Calculated properties

[PBEsol+DMFT] TaPdHg2 [P4/mmm, No. 123]: electronic heat capacity coefficient γ = 9.816 mJ/(mol K²)
[PBEsol+DMFT] AlB2-type vanadium diboride (VB2) [P6/mmm, No. 191]: electronic heat capacity coefficient γ = 3.486 mJ/(mol K²); vs experimental value: Sommerfeld coefficient 3.99 mJ/(mol K²) (from the heat capacity, on a strongly textured, nearly single-crystalline sample)
[PBEsol+DMFT] cobalt metal (Co) [P4132, No. 213], -4.5% biaxial strain in the (110) plane: electronic heat capacity coefficient γ = 14.85 mJ/(mol K²); vs experimental value: unstrained Co (P63/mmc): Sommerfeld coefficient 4.73 mJ/(mol K²) (low-temperature specific heat)
[PBEsol+DMFT] GdCoSi3 (100) [I4mm, No. 107], 4.0 Å film: electronic heat capacity coefficient γ = 12.690 mJ/(mol K²)
[PBEsol+DMFT] CsCo2S2 [I4/mmm], (101) surface, 10.7 Å film: electronic heat capacity coefficient γ = 63.10 mJ/(mol K²)
[PBEsol+DMFT] OsRhPtNi [Pmmm], on the lattice of FeRhPtNi: electronic heat capacity coefficient γ = 14.996 mJ/(mol K²)
[PBEsol+DMFT] TiVMo2Se4Te4 [P3m1], 1 + 1 superlattice: electronic heat capacity coefficient γ = 22.09 mJ/(mol K²)
[PBEsol+DMFT] V2CSb [P63/mmc], on the lattice of Ti2CSb: electronic heat capacity coefficient γ = 12.292 mJ/(mol K²)